HSE06 predicts that the (101̄) facet of triclinic C₁₄H₁₈O₁₂S₂Zn (P1̄) (terminated by O (out of CH₂O₂S), with H₂O (out of H₄O), 2 H (out of H₄O), CH₂OS (out of CH₂O₂S) and C beneath, from the bulk band edges) has a surface ionization potential (IP) of 7.4 eV.
MACE-MPA-0 (machine-learned potential) gives triclinic NbSi₇N₈O₄ (P1) (far pair) (remark: doubtful: the cell isn't fully relaxed) a pairwise interaction energy ΔE_int (positive = repulsive) of -0.427 eV.
PET-MAD-S 1.6 (machine-learned potential) predicts that tetragonal AlCuRu₂ (P4mm) has a shear modulus (VRH average) of 102.9 GPa, a VRH Young's modulus of 262.8 GPa, an elastic tensor component C11 of 325.9 GPa, an elastic tensor component C12 of 109.4 GPa, an elastic tensor component C13 of 172.8 GPa and an elastic tensor component C33 of 215.9 GPa.
r²SCAN gives monoclinic Co₂Mg₂La₃ (C2/m) a bare plasma frequency ωpl of 2.01 eV, an rms Fermi velocity ⟨v_F²⟩^(1/2) of 2.28 ×10⁵ m/s, a figure of merit ρ0λ of 30.5 ×10⁻¹⁶ Ω m², a plasma frequency along the direction where it is lowest of 1.57 eV, a Drude plasma energy (maximum over directions) of 2.42 eV and a resistivity–mean free path product along the best axis of 23.5 ×10⁻¹⁶ Ω m².
SOGGA predicts that the point defect Au_Rh (site 2 of 3) in orthorhombic InRh₄Sr₂As₃ (C222) (1 in 12) has a D(E) averaged from about 0.4 eV below to about 0.4 eV above EF of 0.628 states/eV per atom.
r²SCAN predicts that tetragonal CuPd₈ (I4/mmm) has an imaginary part of the interband dielectric function at 3 eV of 9.2 and an imaginary part of the interband dielectric function at 5 eV of 5.3.
r²SCAN predicts that orthorhombic Ga₂Sr₂Ge₃ (Cmcm) has a width of the energy range where the principal components of Re ε differ in sign of 0.00 eV and an average interband contribution to Im(ε) in the 800–2500 nm range of 40.
r²SCAN predicts that monoclinic Mo₃Nb₂ (C2/m) has a smallest interatomic separation of 2.689 Å.
r²SCAN predicts that rhombohedral CoSrO₃ (R3̄m) has a Curie temp. of 965 K, a TMF of 1690 K, a Weiss constant θ of 1690 K and a magnon energy bandwidth of 725 meV. In experiments on CoSrO3 (perovskite), the Curie temperature is 305 K (approximate).
r²SCAN+U predicts that Ba2NpI8 (C2/m) has a Np-site μ_spin magnitude (incl. SOC) of 3.05 μB.
DD-RSH-CAM gives the point defect Si_In in rhombohedral GaInZnO₄ (R3m) (remark: further charges may be stable) a charge-state transition level (+/0) referenced to the VBM of 4.44 eV and a charge-state transition level (+/0) under the CBM of 0.03 eV.
r²SCAN+rVV10 gives the Nb₅B₆(010) (Cmmm)/strontium selenide (100) (Fm3̄m) interface (remark: this method failed a lab check: work of separation) a work of interfacial separation of 1.17 J/m2.
r²SCAN+rVV10 gives triclinic ZrAs₂O₅ (P1̄) a modulus of rigidity of 35 GPa and a Young's modulus E of 86 GPa.
Meep, on r²SCAN+rVV10 with the gap of G₀W₀@r²SCAN predicts that cubic ordered Cd₀.₂₅Zn₀.₇₅Se (P4̄3m) (gap: G0W0, wavelength: 532, pitch: 239, height: 266) has a flat-lens zone efficiency at λ = 532 nm of 67.5 %.
r²SCAN gives the (001) facet of tetragonal PdNiFe₂ (P4/mmm) (NiPd-terminated, with 2 Fe beneath and, on the other side, terminated by 2 Fe, with NiPd beneath) an averaged surface energy E_surf of 2.24 J/m2 and a mean tensile surface stress τ (in-plane average) of 2.0 N/m.
r²SCAN+rVV10 gives triclinic LiNa₃TeO₅ (P1̄) a magnetization M of 0.0 μB/atom.
r²SCAN with HSE06 band edges predicts that the point defect Li_Sr in orthorhombic BiSrO₂Br (Cmcm) (in the growth that favours it most) (remark: further charges may be stable) has a formation energy E_f of the defect with charge +1 for a Fermi level at the top of the valence band of 1.56 eV and a formation energy E_f of the defect with charge -1 for a Fermi level at the top of the valence band of 1.97 eV.
SG4 gives tetragonal ordered Sr₀.₅Ca₀.₅O (I4₁/amd) a cell volume per atom of 15 Å³ per atom.
LDA gives orthorhombic PtRhIr₂ (Pmm2) a D(E) averaged from about 0.2 eV below to about 0.2 eV above EF of 1.085 states/eV per atom and a ⟨vF⟩ of 4.389 10⁵ m/s.
PET-OMAD-S (machine-learned potential) predicts that orthorhombic VAlO₄ (Cmcm) has a cell volume per atom of 11 Å³ per atom.
HSE06+SOC predicts that monoclinic Ni₄Ti₂HfAs₄ (Pm) has a thermopower S (undoped, best-conducting direction, 300 K) of 16 uV/K, a thermopower S (undoped, best-conducting direction, 600 K) of 32 uV/K, a thermopower S (undoped, best-conducting direction, 900 K) of 43 uV/K, a zero-doping Seebeck coefficient at 300 K in the second most conductive principal direction of -25 uV/K, a zero-doping Seebeck coefficient at 600 K in the second most conductive principal direction of -42 uV/K and a zero-doping Seebeck coefficient at 900 K in the second most conductive principal direction of -54 uV/K.
r²SCAN gives orthorhombic ScGe₂ (Cmcm) an electron–phonon mass-enhancement parameter λ of 0.50, a relative contribution of the three lowest phonon branches to λ of 22 %, a superconducting Tc of 1.2 K, an anisotropic superconducting transition temperature of 1.3 K, a McMillan Tc of 1.4 K and an Allen-Dynes superconducting critical temperature of 1.4 K. Measurements on it find a superconducting temperature of 1.3 K.
optPBE-vdW gives monoclinic GaIn₅Se₆ (Cm) (+2% biaxial strain in the (001) plane, other dimensions held) a computed electronic band gap of 0.2 eV.
PET-OMAD-S (machine-learned potential) predicts that Sr3CaCd4P6 (Cm) has a shear modulus (VRH average) of 33.29 GPa, a VRH Young's modulus of 83.01 GPa, a maximum phonon frequency at Γ (simulation cell) of 411.4 1/cm, an energy relative to the composition-weighted average of Sr₂Cd₂P₃ and Ca₂Cd₂P₃ in their C2/m forms of 8.263 meV per atom, a Hill-averaged Poisson ratio of 0.247 and a speed of sound (longitudinal, polycrystalline) of 4.533 km s⁻¹.